Computed values

formula, space group, experimental value, method, electrical resistivity at 300 K [micro-ohm cm]
WP, P63/mmc, "WP (orthorhombic MnP-type (B31), Pnma): resistivity = 40 μΩ cm (single crystal, 295 K, four-probe resistivity)", r2SCAN, 20.4
TaWN2, P-6m2, -, PBEsol, 26.8